trigonal SnTiGeO6 (P-31c, #163); r²SCAN shifted to the HSE06 gap; n(0) 2.11; high-frequency relative permittivity 4.44; index of refraction at 589 nm 2.16; optical birefringence (λ → ∞) 0.099; 589 nm birefringence 0.106; Abbe value 27
triclinic Cu3TeO3Cl3 (P-1, #2); DFT-r2SCAN; effective electron mass at 16° to the [10−1] direction 6.3 m_0; effective electron mass at 18° to the b* axis 11 m_0; me* (20° from [100]) 13 m_0
cubic InAs (indium monoarsenide) (Pa-3, #205); mBJ; calculated energy band gap 0.00 eV; vs experimental value: InAs (zincblende, F-43m): band gap 0.35 eV (298 K, direct)
KAcSeS (R3m); r²SCAN+rVV10 shifted to the HSE06 gap; n(0) 2.12; high-frequency relative permittivity 4.51; index of refraction at 589 nm 2.22; optical birefringence (λ → ∞) 0.097; 589 nm birefringence 0.120; Abbe value 15
Au (Fm-3m); PET-MAD-S 1.6 (machine-learned potential); atomic volume 17.8 A^3/atom; vs experimental value: volume 16.96 Å³/atom (diffraction)
C7H6N4Zn (C2/c); r²SCAN+rVV10 shifted to the HSE06 gap; refractive index nb at 589 nm 1.62; n(589 nm) at 55° from c 1.66; RI at 589 nm (vibration direction 27° from a) 1.81
amorphous SiO2/HfO2 with an oxide layer of 75% Ga and 25% Ge; DFT-r2SCAN (remark: a learned potential made the glass); Vt shift 0.175 V; extra thickness 2.20 angstrom; excess energy per cation over the crystalline oxide 0.315 eV
ScPt2Si (Cmcm); r²SCAN+SOC (remark: The undoped crystal's own electrons and holes change the coefficient by 10 μV/K or more up to 10²¹ per cm³ at 300 K, up to 10²¹ at 600 K and up to 10²¹ at 900 K, and the second set's often at heavier doping and lower temperature too. Those values hang on the overlap, and on giving electrons and holes the same relaxation time); undoped Seebeck coefficient α at 300 K (scattering rate ∝ DOS) 6 μV/K; undoped Seebeck coefficient α at 600 K (scattering rate ∝ DOS) 14 μV/K; undoped Seebeck coefficient α at 900 K (scattering rate ∝ DOS) 16 μV/K
tetragonal ZnPdLaGe2 (I-4m2, #119); DFT-r2SCAN; Poisson ratio (ν) 0.30; ρ_calc 7.83 g cm⁻³; bulk modulus B 101 GPa; longitudinal acoustic velocity 4.57 km/s
Sc2Pd3Sn (P-3m1); DFT-r2SCAN; abs. cross section per particle volume (small sphere in water, 400–700 nm) 21 μm²/μm³; abs. cross section per particle volume (small sphere in water, 700–1350 nm) 7.4 μm²/μm³
Ag4SnBi (F-43m); r²SCAN+SOC; average DOS within approximately ±0.2 eV of the Fermi level 0.383 states/eV per atom
orthorhombic TcBaN3 (Cmcm, #63); SevenNet-l3i5 (machine-learned potential); atomic volume 16.9 A^3/atom
monoclinic MgSc4O (C2/c, #15); DFT-r2SCAN; G 34.3 GPa; Young modulus 87.9 GPa; Poisson ratio (ν) 0.28; ρ_calc 3.06 g cm⁻³; bulk modulus B 66.3 GPa; universal anisotropy index A^U 0.34
hexagonal FeCN2 (iron cyanamide) (P-6m2, #187); DFT-PBEsol; atomic volume 9.7 A^3/atom; vs experimental value: FeCN2 (P63/mmc): volume 10.87 Å³/atom (293 K, diffraction)
monoclinic TaLaBa2O6 (P21/c, #14), Y_Ba; r²SCAN with HSE06 band edges (remark: further charges may be stable); unpaired electron number in the q = +1 state 0.00; unpaired electron number in the q = 0 state 1
orthorhombic Mg4Se3S (Pmn21, #31); r²SCAN+rVV10; E_form -1.50 eV atom⁻¹
CdZn4Se4S (Imm2); DFT-r2SCAN; hole effective mass along the a axis 0.51 m_0; mh* (∥ c) 0.72 m_0; hole effective mass along the b axis 1.1 m_0
hexagonal PtY8 (P-62m, #189); DFT-r2SCAN; Y 4d projected DOS at the Fermi level (states/eV per Y atom) 0.90; Pt 5d projected DOS at the Fermi level (states/eV per Pt atom) 0.082
orthorhombic GaZnAgTe3 (C2221, #20); DD-r²SCANH with spin-orbit coupling; DD-r2SCANH minimum direct gap minus fundamental gap 0.00 eV
tetragonal RaCuFeCmO5 (P4mm, #99); r²SCAN+U; energy separation to the next valence band of the same spin 0.50 eV
monoclinic Ga2In8GdRbTe12 (C2, #5); DFT-HSE06; calculated energy band gap 0.59 eV
Hf3S4Te2 (C2/m), +2% biaxial strain in the (100) plane; r²SCAN+D3(BJ) (remark: without LO-TO splitting); highest phonon wavenumber at q = 0 (without LO–TO splitting) 320 cm⁻¹
SrCuSF (P4/nmm), interstitial F; r²SCAN with HSE06 band edges (remark: further charges may be stable); transition level ε(0/-) measured from the VBM 0.57 eV; transition level ε(0/-) measured down from the CBM 2.30 eV
orthorhombic NiGd3Si2 (Pnma, #62); DFT-r2SCAN; atomic volume 22.4 A^3/atom; vs experimental value: volume 22.32 Å³/atom (diffraction)